Calculated properties

HSE06 gives CsHgNO3Cl2 in P63/mmc (remark: doubtful: it relaxed to a cell whose proportions differ from the given one's by over 8%) an enthalpy of formation of -0.90 eV atom⁻¹.
r2SCAN gives HfAu4 in I4/m (+0.5% uniaxial strain along [001]) a unit-cell edge length a of 6.639 Å, a c lattice constant of 4.044 Å, a density ρ of 18.00 g/cm3, a mean NN distance of 2.859 Å, a shortest Hf nearest-neighbour distance of 2.900 Å and a longest center-to-vertex distance in the Hf coordination polyhedron of 2.951 Å.
mBEEF predicts that rhombohedral SrZrO$_3$ (SZO) in R$\bar{3}$ has a cell volume per atom of 15.1 Å³ per atom. In the lab, SrZrO3 (Pnma) shows a volume of 13.79 Å³/atom (diffraction).
r2SCAN predicts that tetragonal Ti$_3$Mo$_2$Pd in P4/mmm has a volume-normalized absorption cross section of a small nanosphere in water (400–700 nm) of 13 μm²/μm³ and a volume-normalized absorption cross section of a small nanosphere in water (700–1350 nm) of 3.7 μm²/μm³.
r2SCAN+rVV10 predicts that the (100) surface of Ba2SnTe2S2 in P21/m (ending in Te over Te and Sn, from the bulk band edges) has a surface ionization energy of 5.19 eV.
r2SCAN predicts that trigonal LuTiSbO$_6$ in P312 has an ε(0) of 20.3.
r2SCAN predicts that orthorhombic NaOsO$_3$ in Pnma has a total magnetic moment per atom of 0.00 Bohr magnetons per atom.
r2SCAN gives monoclinic SrMg$_{11}$Zn in C2/m a zz component of the Sr electric-field-gradient tensor in its principal axis system of 1.29 ×10²¹ V/m², an EFG asymmetry (Sr) of 0.07, a Sr quadrupolar coupling magnitude of 9.49 MHz, a max. NQR freq. (Sr) of 1.58 MHz, a zz component of the Zn electric-field-gradient tensor in its principal axis system of -1.19 ×10²¹ V/m² and an EFG asymmetry (Zn) of 0.37.
r2SCAN+rVV10 predicts that rhombohedral CdSe (cadmium selenide) in R3m has a shear elastic modulus of 14.2 GPa, an E of 39.1 GPa, a Poisson's ratio of 0.38, a density ρ of 5.60 g/cm3, a modulus of hydrostatic compression of 54.0 GPa and a universal anisotropy index (5G_V/G$_R$ + K$_V$/K$_R$ − 6) of 0.35. Experiment gives CdSe (P63mc) a shear modulus of 15 GPa (polycrystal, 298 K), a Young's modulus of 50 GPa, a Poisson's ratio of 0.37 and a bulk modulus of 53 GPa. Experiment gives CdSe (cadmoselite, wurtzite type, P63mc) a density of 5.66 g/cm³ (X-ray density).
r2SCAN+SOC predicts that free holes in pyrochlore-type Pd$_2$In$_2$O$_7$ has a maximum S²σ/τ at 300 K of 20 ×10¹⁰ W/(m K² s), a maximum S²σ/τ at 600 K of 44 ×10¹⁰ W/(m K² s) and a maximum S²σ/τ at 900 K of 54 ×10¹⁰ W/(m K² s).
r2SCAN predicts that orthorhombic IrInSn$_3$ in Pmma has an Im ε$_{inter}$ at ħω = 0.5 eV of 49, an Im ε$_{inter}$ at ħω = 0.75 eV of 29, an Im ε$_{inter}$ at ħω = 1 eV of 27, an Im ε$_{inter}$ at ħω = 1.25 eV of 25, an Im ε$_{inter}$ at ħω = 1.5 eV of 21 and an Im ε$_{inter}$ at ħω = 2 eV of 23.
r2SCAN gives TlNiPaS3 in Cmcm an E_above_hull of 0.0 meV/atom, a cohesive energy of the solid of 4.93 eV atom⁻¹, a density ρ of 7.07 g/cm3 and a DFT+SOC formation energy of -1.249 eV atom⁻¹.
r2SCAN gives monoclinic RbNaGe$_2$H$_6$ in Pm a directionally averaged hole effective mass (harmonic mean) of 1.069 m_e.
HSE06 predicts that Cd$_{Ga}$-S$_{P}$ in zinc-blende gallium phosphide in F$\bar{4}$3m has a binding energy of the complex (positive if bound) for Fermi energy at the valence band edge of 0.72 eV, a binding energy of the complex (positive if bound) for Fermi energy at mid-gap of 0.72 eV, a binding energy of the complex (positive if bound) for Fermi energy at the conduction band edge of 0.72 eV and a binding energy of the complex (positive if bound) for neutral pair from neutral constituents of 2.96 eV.
r2SCAN predicts that monoclinic Ti$_4$NbN in C2/c (remark: metallic, and in good metals electrons carry most of the heat) has a Pugh's ductility index (B/G) of 2.85, a v$_l$ of 6.35 km/s, a transverse acoustic velocity of 3.11 km/s, an average speed of sound of 3.49 km/s, a Debye temperature of 419 K and a minimal lattice thermal conductivity (k$_{min}$) of 1.1 W m-1 K-1.
r2SCAN predicts that Sc4NiCu2Ga in R-3m has a bulk modulus K of 98 GPa.
r2SCAN gives ZrNiIn2 in Cmcm an avg. Bader vol. (Zr) of 16.8 Å3, an avg. Bader vol. (Ni) of 16.3 Å3 and an avg. Bader vol. (In) of 21.0 Å3.
HSE06 predicts that Co4GaAl3 in Pmmm has a cell volume per atom of 11.2 Å³ per atom.
r2SCAN gives trigonal Ag$_2$HPO$_4$ (silver hydrogen phosphate) in P3$_1$12 a hole effective mass in the ab plane of 7.9 m_e and a m$_h$* along c of 8.2 m_e.
r2SCAN with HSE06 band edges gives the point defect F$_{i}$ in rhombohedral ZnTiF$_6$ (zinc hexafluorotitanate) in R$\bar{3}$ (growth conditions giving the lowest defect formation energy) a ΔE$_f$(q = +1) with the Fermi energy at the VBM of 0.89 eV, a ΔE$_f$(q = 0) with the Fermi energy at the VBM of 2.31 eV and a ΔE$_f$(q = -1) with the Fermi energy at the VBM of 4.68 eV.
r2SCAN predicts that orthorhombic SrB$_4$O$_7$ (strontium tetraborate) in Pmn2$_1$ has a stiffness matrix element C$_{11}$ of 305 GPa, a stiffness matrix element C$_{12}$ of 84.3 GPa, a stiffness matrix element C$_{13}$ of 66.5 GPa, a stiffness matrix element C$_{22}$ of 352 GPa, a stiffness matrix element C$_{23}$ of 55.9 GPa and a stiffness matrix element C$_{33}$ of 377 GPa.
r2SCAN+rVV10 gives amorphous germanium-selenium (27 at.% Ge and 73 at.% Se) (remark: a learned potential made the glass) a density ρ of 4.096 g/cm3, an E of 14.193 GPa, a mean coordination number of 2.540, an avg. bond length of 2.375 Å and a formation energy of -0.164 eV atom⁻¹.
r2SCAN+rVV10 gives Mg(10$\bar{1}$0) (P6$_3$/mmc) on Ge$_2$ON$_2$(010) (Cmc2$_1$) (remark: this method failed a lab check: work of separation) a work of separation per unit area of 2.97 J m⁻².
r2SCAN+U predicts that tetragonal CoF$_3$ (cobalt trifluoride) in P4/mbm has a conduction-band density-of-states effective mass of 34 m_e, a conduction band effective density of states N$_c$ at 300 K of 5e+21 cm^-3, a spacing of the two lowest conduction bands in the spin channel of the CBM of 0.00 eV, an effective mass of holes of 8.2 m_e, a density of states effective mass of holes of 32 m_e and a N$_v$ at 300 K of 4.6e+21 cm^-3.
r2SCAN with HSE06 band edges predicts that the point defect Mg$_{Cd}$ in cubic MgCd$_3$O$_4$ in P$\bar{4}$3m (growth conditions giving the lowest defect formation energy) has a ΔE$_f$(q = +2) with the Fermi energy at the VBM of 0.72 eV.
r2SCAN predicts that tungsten-aluminum-nickel metallic glass (65 at.% W, 19 at.% Al and 16 at.% Ni) (remark: a learned potential made the glass; some cells are partly ordered) has an isochoric specific heat capacity from harmonic phonons at 100 K of 0.116 kJ/(kg K), an isochoric specific heat capacity from harmonic phonons at 150 K of 0.145 kJ/(kg K), an isochoric specific heat capacity from harmonic phonons at 200 K of 0.160 kJ/(kg K), an isochoric specific heat capacity from harmonic phonons at 250 K of 0.168 kJ/(kg K), an isochoric specific heat capacity from harmonic phonons at 300 K of 0.173 kJ/(kg K) and an isochoric specific heat capacity from harmonic phonons at 400 K of 0.179 kJ/(kg K).
vdW-DF-cx gives tetragonal MgCu$_2$GeTe$_4$ in I$\bar{4}$2m a min. optical phonon freq. at Γ (imag. as negative) of 48.07 cm⁻¹.
r2SCAN+rVV10 gives monoclinic Ag$_2$Mg$_3$I$_8$ in C2/m a zz component of the Ag electric-field-gradient tensor in its principal axis system of 13.3 ×10²¹ V/m² and an EFG asymmetry (Ag) of 0.07.
r2SCAN predicts that tetragonal La$_2$Lu$_2$Ge$_2$O in I4/mmm has an enthalpy of formation of -1.59 eV atom⁻¹.
r2SCAN predicts that orthorhombic Au$_2$Sb in Cmcm has a Fermi-level density of states of 0.39 per eV per atom.
r2SCAN gives AlB2-type titanium diboride a vib. free energy (50 K) of 103 meV/atom, a vib. free energy (100 K) of 103 meV/atom, a vib. free energy (200 K) of 101 meV/atom, a vib. free energy (298 K) of 94 meV/atom, a vib. free energy (600 K) of 44 meV/atom and a vib. free energy (1000 K) of -73 meV/atom.
HSE06 predicts that trigonal Cd$_2$SnS$_2$Te in P3m1 has a min. optical phonon freq. at Γ (imag. as negative) of 11.29 cm⁻¹.